{"compound": "Mn₂ZnAs₂", "space_group": "P4₂/nmc, tetragonal", "method": "HSE", "computed E_gap [eV]": 1.28}
{"compound": "HfNiGe", "space_group": "F-43m", "system": "-2.4% biaxial strain in the (001) plane", "method": "WC", "volume per atom [Å3/atom]": 15.8}
{"compound": "Sr4Ti3O10", "space_group": "I4/mmm", "method": "GGA-PBE", "D_calc [g cm⁻³]": 4.95, "E_hull (compound itself excluded from the hull) [meV atom⁻¹]": 0, "cohesion energy [eV atom⁻¹]": 6.25}
{"compound": "DyPtSn", "space_group": "P-62m", "method": "r²SCAN", "E_f [eV atom⁻¹]": -1.20}
{"compound": "ordered Mg₀.₄Zn₀.₆Pt", "space_group": "Pmmm, orthorhombic", "method": "GGA-PBEsol", "volume per atom [Å3/atom]": 14.5}
{"compound": "PmTaO4", "space_group": "C2/c", "method": "r²SCAN", "D_calc [g cm⁻³]": 8.26, "E_hull (compound itself excluded from the hull) [meV atom⁻¹]": -65}
{"compound": "Ca₂Si", "space_group": "Fm-3m, cubic", "method": "GGA-PBEsol", "bulk elastic modulus [GPa]": 39}
{"compound": "alpha-MnO(OH)", "method": "r2SCAN+U", "G-modulus [GPa]": 58, "Young's modulus [GPa]": 145}
{"compound": "ordered GaTe₀.₅S₀.₅", "space_group": "Pmn2₁, orthorhombic", "method": "GW (G0W0@PBE)", "computed E_gap [eV]": 1.42}
{"compound": "NaOH", "space_group": "P4₁22, tetragonal", "method": "GGA-PBE", "volume per atom [Å3/atom]": 12.7, "experiment": "NaOH (P21/m): volume 10.98 Å³/atom (diffraction)"}
{"compound": "Ni2TeO6", "space_group": "P312", "system": "double counting: following, kelvin: 600", "method": "PBEsol+DMFT at 600 K", "percentage of magnetic-ion-derived states at the poorer edge of the DMFT gap E_g, reported as 0 if E_g is zero or set by a wide band [%]": 2}
{"compound": "ScCuBeP₂", "space_group": "P3m1, trigonal", "method": "phonons alone in PBEsol, at 300 K", "electron mean free path λ (300 K) [nm]": 16.0}